Calculated properties

Al4N2AsSb in #25 by HSE06 → volume 16 Å³/atom
C6H12N2O8 in #2, at 6 GPa by r²SCAN+D3(BJ) → volume 7 Å³/atom; vs experiment: C6H12N2O8 (P-1) at ambient pressure: volume 8.99 Å³/atom (120 K, diffraction)
PbFeO(BO3) in #62 by LAK → volume 13 Å³/atom; vs experiment: volume 12.39 Å³/atom (293 K, diffraction)
SnHgS2 in P3m1 by PBEsol → volume 26 Å³/atom
WPd12In3 in #123 by r²SCAN → volume 16 Å³/atom
NpP2BrO8 in P-1 by r²SCAN → volume 17 Å³/atom
IrGaS in #31 by GAM → volume 17 Å³/atom
Cu3Fe4CmO12 in Im-3 by r²SCAN+U → volume 10 Å³/atom
ScInWO6 in P-31c by MACE-MPA-0+D3(BJ) (machine-learned potential) → volume 12 Å³/atom
ScPt2Ga in #139 by vdW-DF-cx → volume 16 Å³/atom
C10H20I8S4 in #2 by r²SCAN+rVV10 → volume 16 Å³/atom; vs experiment: volume 16.38 Å³/atom (150 K, diffraction)
K3Pu3SnS8 in #166 by r²SCAN+rVV10 → volume 28 Å³/atom
RbCuInBr6 in #1 by r²SCAN+U+rVV10 → volume 32 Å³/atom
CaY4O4TeF4 in #123 by r²SCAN → volume 15 Å³/atom
MgSn3Br2Cl6 in #12 by r²SCAN+rVV10 → volume 29 Å³/atom
Nb2VMoC4 in #160 by BEEF-vdW → volume 11 Å³/atom